Simulation summary

When nickel orthotellurate (R3) is calculated with revPBE+D3 (remark: D3 may have made this false), the spin moment of Ni is 1.50 μB. When it is measured, the ordered moment is 2.03 μB (for Ni, neutron powder diffraction).